Calculated properties

CsCl-type CsBr (Pm-3m) by HSE06+D3 → effective isotropic shear modulus μ 10.8 GPa, polycrystalline elastic modulus E 26.7 GPa, Poisson's ratio of a randomly oriented polycrystal 0.239, elastic stiffness constant C11 32.7 GPa, elastic stiffness constant C12 9.2 GPa, elastic stiffness constant C13 9.2 GPa [measured: shear modulus = 8.85 GPa (CsCl structure, polycrystal, 298 K, Voigt-Reuss-Hill average of single-crystal constants, from single-crystal elastic constants), Young's modulus = 22 GPa, Poisson's ratio = 0.259 (polycrystal, 300 K, Hill average computed from single-crystal elastic constants), C11 = 31 GPa (CsCl structure, single crystal, 298 K, adiabatic, ultrasonic), C12 = 8.4 GPa (CsCl structure, single crystal, 298 K, adiabatic, ultrasonic)]
C54-TiSi2 by rVV10 → effective isotropic shear modulus μ 111 GPa, polycrystalline elastic modulus E 262 GPa, Poisson's ratio of a randomly oriented polycrystal 0.180, elastic stiffness constant C11 305 GPa, elastic stiffness constant C12 21.8 GPa, elastic stiffness constant C13 79.1 GPa [measured: shear modulus = 116.9 GPa (single crystal, Hill average of Nakamura's measured elastic constants), Young's modulus = 264 GPa (293 K), Poisson's ratio = 0.24]
helvite (Mn4Be3Si3O12S) by rev-vdW-DF2 → effective isotropic shear modulus μ 42.5 GPa, polycrystalline elastic modulus E 113 GPa, Poisson's ratio of a randomly oriented polycrystal 0.336, elastic stiffness constant C11 158 GPa, elastic stiffness constant C12 93.6 GPa, elastic stiffness constant C13 93.6 GPa
FeOCl (#59) by r²SCAN+D3 → effective isotropic shear modulus μ 26.2 GPa, polycrystalline elastic modulus E 64.7 GPa, Poisson's ratio of a randomly oriented polycrystal 0.236, elastic stiffness constant C11 151 GPa, elastic stiffness constant C12 55.4 GPa, elastic stiffness constant C13 13.3 GPa
hcp Zn by RPBE → effective isotropic shear modulus μ 33.8 GPa, polycrystalline elastic modulus E 84.1 GPa, Poisson's ratio of a randomly oriented polycrystal 0.245, elastic stiffness constant C11 151 GPa, elastic stiffness constant C12 37.2 GPa, elastic stiffness constant C13 38.1 GPa [measured: shear modulus = 38 GPa, Young's modulus = 100 GPa (hexagonal, 293 K), Poisson's ratio = 0.243 (single crystal, Hill average of measured single-crystal constants), C11 = 165 GPa (hcp (Mg type), single crystal), C12 = 34.2 GPa (single crystal, 298 K, adiabatic), C13 = 53 GPa (single crystal, 300 K)]
spodumene (AlLiSi2O6) by MS2 → effective isotropic shear modulus μ 83.6 GPa, polycrystalline elastic modulus E 211 GPa, Poisson's ratio of a randomly oriented polycrystal 0.260, elastic stiffness constant C11 228 GPa, elastic stiffness constant C12 96.7 GPa, elastic stiffness constant C13 107 GPa [measured: shear modulus = 72 GPa (spodumene, single crystal, 298 K, isotropic aggregate value), Poisson's ratio = 0.26 (spodumene, isotropic Voigt-Reuss-Hill average from single-crystal elastic constants); AlLiSi2O6 (keatite type, P41212): Young's modulus = 118 GPa (ceramic)]
CoSb3 skutterudite by HSEsol → effective isotropic shear modulus μ 73.8 GPa, polycrystalline elastic modulus E 179 GPa, Poisson's ratio of a randomly oriented polycrystal 0.211, elastic stiffness constant C11 226 GPa, elastic stiffness constant C12 41.6 GPa, elastic stiffness constant C13 41.6 GPa [measured: shear modulus = 57 GPa (skutterudite, 298 K, 95% dense), Young's modulus = 136 GPa (skutterudite, 298 K, 99% dense), Poisson's ratio = 0.23 (skutterudite, 298 K, 99% dense)]